DFT results

Formula	Space group	Case	Method	Theoretical VBM–CBM gap [eV]	expt.
KNa2PuCl6	#146	-	HSE06	3.77	-
Cs2KRbPt2C4	#8	(010) in-plane biaxial strain of -3%	HSE06	1.62	-
Y2ZnMnO6	#14	-	HSE06	3.55	-
BaCrF6	#166	↑↓↑↓ spin stacking of (0001) planes	LDA	0.00	-
Sr2ZnGa3	#25	-	optB88-vdW	0.00	-
Bi12HfO20	#197	-	MGGAC	2.87	-
Ag2NiMn2S6	#12	-	HSE06	1.06	-
La2Pd4As3Sb	P-4m2	-	r2SCAN+SOC	0.00	-
La6InAgZn4	#139	+2.4% [001] uniaxial strain, lateral dimensions fixed	r2SCAN	0.00	-
BaBiO2Cl	I4mm	-	HSE06	2.94	BaBiO2Cl (Cmcm): band gap = 3.71 eV (powder, UV-vis diffuse reflectance)
In2SeS2	#109	-	GW (G0W0 from r2SCAN)	3.21	-
C8H10N2O7S	P-1	-	r2SCAN+rVV10	3.36	-